Experimental results

K2Mn2S3O12 (P212121, 76 atoms per cell, diffraction) by measurement -> cell volume 1020 Å³
CaZrO3 (Pnma, Z = 4) by measurement -> cell volume 258 Å³